First-principles data

When trigonal TlGeVBr6 in P312 is calculated with hybrid DFT (HSE06), the calculated smallest direct band-gap energy E_g,dir is 1.58 eV and the calculated band gap in the presence of spin-orbit coupling is 1.48 eV.
We ran hybrid DFT (HSE06) on triclinic Li2Mo3S4 in P1 and found that its calculated smallest direct band-gap energy E_g,dir is 2.29 eV and its calculated band gap in the presence of spin-orbit coupling is 2.16 eV.
We ran r2SCAN+rVV10 on monoclinic NaTl2ScCl6 in P21/c and found that its calculated smallest direct band-gap energy E_g,dir is 3.88 eV and its calculated band gap in the presence of spin-orbit coupling is 3.77 eV.
When LaCuO3 in R-3c is calculated with DFT (r2SCAN), the calculated smallest direct band-gap energy E_g,dir is 0.90 eV.
We ran hybrid DFT (HSE06) on monoclinic Ge3As2P in C2/m and found that its calculated smallest direct band-gap energy E_g,dir is 1.09 eV and its calculated band gap in the presence of spin-orbit coupling is 1.09 eV.
We ran HISS on chalcopyrite CuFeS2 (using the r²SCAN-relaxed structure) and found that its calculated smallest direct band-gap energy E_g,dir is 2.19 eV. In experiments on CuFeS2 (I-42d), the smallest direct gap is 0.76 eV (film, spectroscopic ellipsometry).
We ran hybrid DFT (HSE06) on triclinic C30H18N4 in P-1 and found that its calculated smallest direct band-gap energy E_g,dir is 1.16 eV and its calculated band gap in the presence of spin-orbit coupling is 1.15 eV.
We ran hybrid DFT (HSE06) on Sr2CuRh3O8 in Cm and found that its calculated smallest direct band-gap energy E_g,dir is 0.93 eV.
When rhombohedral K3Cu3P2 in R-3m is calculated with hybrid DFT (HSE06), the calculated smallest direct band-gap energy E_g,dir is 2.09 eV.
We ran HSE06+D3 on hexagonal CsMnBr3 in P63/mmc and found that its calculated smallest direct band-gap energy E_g,dir is 4.75 eV.
We ran r2SCANh on demicheleite-(Cl) (BiSCl) in Pnma and found that its calculated smallest direct band-gap energy E_g,dir is 2.92 eV. In the lab, BiSCl (Pnma) shows a band gap of 1.89 eV (experimental value quoted from Springer Materials).
When rhombohedral CdIn4Sb4S in R3m is calculated with hybrid DFT (HSE06), the calculated smallest direct band-gap energy E_g,dir is 0.29 eV and the calculated band gap in the presence of spin-orbit coupling is 0.00 eV.
We ran hybrid DFT (HSE06) on monoclinic HgMoO4 in C2/c and found that its calculated smallest direct band-gap energy E_g,dir is 3.84 eV, its calculated band gap in the presence of spin-orbit coupling is 3.53 eV and its calculated direct gap E_g,dir with spin-orbit coupling included is 3.80 eV.
When farringtonite (Mg3(PO4)2) is calculated with B3LYP, the calculated smallest direct band-gap energy E_g,dir is 7.32 eV.
We ran r2SCAN0 on monoclinic CsAlO2 in P2/m and found that its calculated smallest direct band-gap energy E_g,dir is 7.12 eV, its crystal density is 4.60 g/cm3 and its ΔE vs. competing phases is 80 meV atom⁻¹.
When rhombohedral Cs2LiHg3F12 in R-3 is calculated with hybrid DFT (HSE06), the calculated smallest direct band-gap energy E_g,dir is 2.33 eV and the calculated band gap in the presence of spin-orbit coupling is 2.25 eV.
We ran hybrid DFT (HSE06) on Ba2PaAs3 in C2/m and found that its calculated smallest direct band-gap energy E_g,dir is 1.25 eV, its calculated band gap in the presence of spin-orbit coupling is 1.15 eV and its calculated direct gap E_g,dir with spin-orbit coupling included is 1.21 eV.
We ran hybrid DFT (HSE06) on monoclinic K2MnCr2Se6 in C2/m and found that its calculated smallest direct band-gap energy E_g,dir is 0.72 eV.
When triclinic CuCoV2O7 in P1 is calculated with hybrid DFT (HSE06), the calculated smallest direct band-gap energy E_g,dir is 2.81 eV.
We ran hybrid DFT (HSE06) on orthorhombic La3AlTe6 in Cmc21 and found that its calculated smallest direct band-gap energy E_g,dir is 1.87 eV, its calculated band gap in the presence of spin-orbit coupling is 1.56 eV and its calculated direct gap E_g,dir with spin-orbit coupling included is 1.72 eV.
We ran hybrid DFT (HSE06) on tetragonal LiCrGeO4 in P4122 and found that its calculated smallest direct band-gap energy E_g,dir is 5.21 eV and its calculated band gap in the presence of spin-orbit coupling is 5.20 eV.
When trigonal NaMgNpBr6 in P-31c is calculated with r2SCAN+U, the calculated smallest direct band-gap energy E_g,dir is 2.86 eV and the calculated band gap in the presence of spin-orbit coupling is 2.70 eV.
When tetragonal MgHgCd2Te4 in I-4 is calculated with hybrid DFT (HSE06), the calculated smallest direct band-gap energy E_g,dir is 1.55 eV.
When triclinic Ag3(NO3)2(SCN) in P-1 is calculated with hybrid DFT (HSE06), the calculated smallest direct band-gap energy E_g,dir is 3.55 eV and the calculated band gap in the presence of spin-orbit coupling is 3.37 eV.
We ran hybrid DFT (HSE06) on monoclinic Ba2UO5 in C2/c and found that its calculated smallest direct band-gap energy E_g,dir is 4.17 eV, its calculated band gap in the presence of spin-orbit coupling is 3.79 eV, its crystal density is 6.79 g/cm3 and its ΔE vs. competing phases is -30 meV atom⁻¹.
We ran hybrid DFT (HSE06) on monoclinic CsCuH2F8 in C2/m and found that its calculated smallest direct band-gap energy E_g,dir is 2.67 eV and its calculated band gap in the presence of spin-orbit coupling is 2.65 eV.
We ran DFT (r2SCAN) on trigonal CsPa(PO4)2 in P-3 and found that its calculated smallest direct band-gap energy E_g,dir is 2.95 eV and its calculated band gap in the presence of spin-orbit coupling is 2.79 eV.
When monoclinic Cs3Pb2CuF9 in C2/m is calculated with hybrid DFT (HSE06), the calculated smallest direct band-gap energy E_g,dir is 3.67 eV and the calculated band gap in the presence of spin-orbit coupling is 3.63 eV.
We ran hybrid DFT (HSE06) on monoclinic TaSb3O8 in Pc and found that its calculated smallest direct band-gap energy E_g,dir is 3.87 eV, its calculated band gap in the presence of spin-orbit coupling is 3.50 eV and its calculated direct gap E_g,dir with spin-orbit coupling included is 3.86 eV.
When monoclinic Cs2BaI4 in C2/m is calculated with hybrid DFT (HSE06), the calculated smallest direct band-gap energy E_g,dir is 4.56 eV, the calculated band gap in the presence of spin-orbit coupling is 4.02 eV and the calculated direct gap E_g,dir with spin-orbit coupling included is 4.35 eV.
We ran DFT (r2SCAN) on monoclinic K2CrO3(SO4) in P21/c and found that its calculated smallest direct band-gap energy E_g,dir is 2.77 eV.
We ran hybrid DFT (HSE06) on triclinic MnV(P2O7)2 in P1 and found that its calculated smallest direct band-gap energy E_g,dir is 1.86 eV.